Computed values

La2Ni3Si5 (Ibam, no. 72) by r2SCAN meta-GGA => absorption of a small sphere in water (400 to 700 nm) 14 μm²/μm³, absorption of a small sphere in water (700 to 1350 nm) 6.2 μm²/μm³
PdSO4 (Cc, no. 9) by r2SCAN+rVV10 => electron mass within layers 0.89 m_e, electron density of states mass 4.0 m_e, effective density of conduction states at 300 K 2e+20 per cm³, distance to the next conduction band 0.00 eV, hole mass 12 m_e, hole mass within layers 8.7 m_e
Ag6AuIn (P4/mmm) by r2SCAN meta-GGA => plasma frequency 7.59 eV, rms Fermi velocity 12.2 ×10⁵ m/s, resistivity times mean free path 10.7 ×10⁻¹⁶ Ω m², lowest plasma frequency 7.45 eV, highest plasma frequency 7.65 eV, resistivity times mean free path along best axis 10.5 ×10⁻¹⁶ Ω m²
hexagonal Ga2S3 (P61) by r2SCAN meta-GGA => formation energy -0.81 eV/atom [expt.: Ga2S3 (Cc): formation enthalpy = -516.3 kJ/mol (298 K)]
In3GaP2Sb2 (C2, no. 5), (100) plane strained biaxially by +1% by DFT (PBEsol) (remark: without LO-TO splitting) => highest zone-center phonon 328 cm-1
Ti8Mo2Rh (C2/m) by r2SCAN meta-GGA => volume 16.2 Å³/atom
C10H16Cu3N10Zn (P-1, no. 2) by HSE06 hybrid DFT => sizes of the largest moments within atomic spheres (Cu) 0.70 μB
hexagonal Ni2P, (10-10) facet, outermost layer Ni, subsurface P, Ni and Ni2P by r2SCAN meta-GGA => outer atoms move out from slab middle (Ni) -0.29 Å
Cr2SiO4 (Fddd, no. 70) by revPBE+D3 (remark: D3 may have made this false) => spin moment of Cr 2.69 μB
Sn(100)/rutile-type MgF2(101) interface by r2SCAN+rVV10 => spacing 2.87 Å
TiSi3NbC5 (P3m1) by SCAN => density of states within about 0.2 eV of the Fermi level 0.292 states/eV per atom
In6TeO12 (R-3), C on O's site, site 18f at 0.03 0.18 0.88 by HSE06 hybrid DFT (remark: further charges may be stable) => transition level above valence band (+4/+3) 2.65 eV, transition level below conduction band (+4/+3) 0.22 eV, transition level above valence band (+3/+2) 2.75 eV, transition level below conduction band (+3/+2) 0.12 eV, transition level above valence band (+2/+1) 2.81 eV, transition level below conduction band (+2/+1) 0.06 eV
EuCu2Sb2 (P4/nmm, no. 129) by r2SCAN meta-GGA => log moment slope with log volume 0.02, hydrostatic bulk modulus 71.7 GPa
C12H16O3 (P-1, no. 2) by r2SCAN+rVV10 => electrons per atom (filled shells, C 2p) 2.8, band centre from the valence band top (filled shells, C 2p) -4.74 eV, electrons per atom (filled shells, H 1s) 0.7, band centre from the valence band top (filled shells, H 1s) -5.14 eV, electrons per atom (filled shells, O 2p) 4.6, band centre from the valence band top (filled shells, O 2p) -4.71 eV
CaF2(111)/YPO4(110) stack, lattice match 2 by r2SCAN+rVV10 => work of separation 0.970 J/m², shortest distance across 2.14 Å, interface dipole -1.43 eV
Ca3OBr6 (P-3, no. 147) by r2SCAN+rVV10 => theoretical band gap 3.47 eV
tellurantimony (Sb2Te3), uniaxial strain ε = +1.6% along [1-100] by DFT-LDA => lowest optical phonon at the zone centre (negative if imaginary) 52.54 cm⁻¹
YScN2 (C2, no. 5) by WC (remark: doubtful: it includes the strain energy of another functional's geometry) => formation energy -1.94 eV/atom
PdIn2Ga3 (P63/mmc) by r2SCAN meta-GGA => quadrupole coupling size (In) 25.5 MHz, highest NQR line (In) 4.25 MHz, field gradient Vzz (Ga) 2.47 ×10²¹ V/m², field gradient's asymmetry (Ga) 0.21, quadrupole coupling size (Ga) 10.2 MHz, highest NQR line (Ga) 5.14 MHz
ZnPt2RhO6 (Cmmm, no. 65) by r2SCAN meta-GGA => resistivity times mean free path along worst axis 109 ×10⁻¹⁶ Ω m², spin polarisation of current 11 %
Zn2GaO2N (Cmc2_1, no. 36), holes by r2SCAN+SOC => Seebeck coefficient at 600 K (doping 1e+18 per cm³) 754 μV/K, Seebeck coefficient at 600 K (doping 1e+19 per cm³) 556 μV/K, Seebeck coefficient at 600 K (doping 1e+20 per cm³) 361 μV/K, Seebeck coefficient at 600 K (doping 1e+21 per cm³) 186 μV/K
Ti6NiBi2 (P-62m, no. 189) by BEEF-vdW => theoretical band gap 0.00 eV
bradleyite (Na3Mg(CO3)(PO4)) by r2SCAN+U => density 2.77 g/cm³ [expt.: density = 2.725 g/cm³ (bradleyite)]
K2ZrV2O8 (P-3, no. 147) by r2SCAN meta-GGA => electron mass (in the ab plane) 1.7 m_e, electron mass (along c) 22 m_e
α-P4S3 by optB88-vdW => lattice constant a 10.533 Å, lattice constant b 9.618 Å, lattice constant c 13.642 Å [expt.: a = 10.456, b = 9.548, c = 13.625 Å (diffraction, on the paper's own axes)]
TiPd3Zn (C2/m, no. 12) by r2SCAN meta-GGA => electrons per atom (filled shells, Ti 3d) 2.8, band centre from the Fermi level (filled shells, Ti 3d) -2.37 eV, electrons per atom (filled shells, Pd 4d) 9.3, band centre from the Fermi level (filled shells, Pd 4d) -3.44 eV, electrons per atom (filled shells, Zn 3d) 10, band centre from the Fermi level (filled shells, Zn 3d) -7.47 eV
monoclinic ZrO2 (P21/c), F on O's site next to a vacancy of Zr by HSE06 hybrid DFT (remark: the host may rearrange around F_O–v_Zr(+1); the host may rearrange around F_O–v_Zr(0); F_O–v_Zr can rearrange into a lower defect) => transition level above valence band (+1/0) 1.42 eV, transition level below conduction band (+1/0) 3.79 eV
Ca3La5 (P4/mmm), neutral Ca vacancy (next to 12 Ca), 32-atom cell by WC => density of states within about 0.4 eV of the Fermi level 1.540 states/eV per atom
Ru2PdZn9 (P4/mmm, no. 123) by r2SCAN meta-GGA => field gradient Vzz (Ru) -1.25 ×10²¹ V/m², field gradient's asymmetry (Ru) 0.00, quadrupole coupling size (Ru) 13.9 MHz, highest NQR line (Ru) 4.16 MHz, field gradient Vzz (Pd) -0.81 ×10²¹ V/m², field gradient's asymmetry (Pd) 0.00
Zr4CN3 (P4/mmm, no. 123), (110) facet, film 4.6 angstroms in thickness by HSE06 hybrid DFT (remark: doubtful: it includes the strain energy of another functional's geometry) => surface energy 1.69 J/m2
Sr3MgGe2 (Ibam), (010) surface, ending in Sr over Ge by r2SCAN meta-GGA => theoretical gap at face 0.71 eV
CrNi2Zn (P4/mmm, no. 123) by r2SCAN meta-GGA => mean Bader charge (Cr) 0.66 e, mean Bader charge (Ni) -0.42 e, mean Bader charge (Zn) 0.19 e